Calculated properties

| crystal | space group | case | measured | theory | volume per atom [Å^3/atom] |
|---|---|---|---|---|---|
| Cd₅MgS₄Te₂ | P3m1 | - | - | vdW-DF3-opt1 | 27 |
| SmAlSF₄ | Pm | - | - | r2SCAN+rVV10 | 14 |
| NbTa₂ | Fd3̄m | - | - | SevenNet-0 (machine-learned potential) | 19 |
| (H₃O)Cl·2H₂O | Cc | - | - | r2SCAN+rVV10 | 9 |
| Sr₂Cu₂MgO₂Se₂ | I4/mmm | external pressure of 4 GPa | - | PET-OMat-S (machine-learned potential) | 16 |
| anatase-type ZrO₂ | - | external pressure of 8 GPa | ZrO2 (P21/c) at ambient pressure: volume 11.74 Å³/atom (diffraction) | HSE06 | 14 |
| BaPdO₂ | Cmcm | - | - | r2SCAN | 18 |
| BiCrWO₆ | P4₂nm | - | - | r2SCAN+U | 12 |
| RbPaAs₂O₆ | R3̄ | - | - | r2SCAN | 18 |
| La₂CoRuAl₆ | Fm3̄m | - | - | r2SCAN | 20 |
| CsBeGaI₄ | P2₁/m | - | - | r2SCAN+rVV10 | 38 |
| ZrMnFeSi₂ | I4̄m2 | - | - | r2SCAN | 14 |
| LiSm2OsO6 | P21/c | - | - | r2SCAN | 12 |
| WSi | P4/nmm | -1% uniaxial deformation along [100] | - | OFR2 | 14 |
| Sr₃PtHf₂O₉ | Cmcm | - | - | r2SCAN | 13 |
| Na₂SrGeS₄ | R3c | - | volume 23.15 Å³/atom (296 K, diffraction) | r2SCAN | 23 |
| Ba2MnO3 | Immm | - | Ba2MnO3 (Cc): volume 17.88 Å³/atom (diffraction) | PBEsol | 17 |
| hexagonal-diamond Ge | P63/mmc | -1% uniaxial strain along [1-100] | unstrained Ge (Fd-3m): volume 22.63 Å³/atom (diffraction) | GFN1-xTB (tight binding) | 24 |
| K₂ThW₃O₁₂ | R3̄m | - | - | r2SCAN | 17 |
| SrAgZnSn₂ | I4̄m2 | - | - | r2SCAN | 25 |
| NiAs-type CoS | P63/mmc | - | volume 12.66 Å³/atom (diffraction) | PBEsol | 12 |
| La2InGaTe5 | Cmc21 | - | - | r2SCAN+rVV10 | 32 |
| GaB₃NPAs₂ | Cm | - | - | GFN1-xTB (tight binding) | 13 |
| Ba₄Cu₅Ag | Amm2 | - | - | r2SCAN | 30 |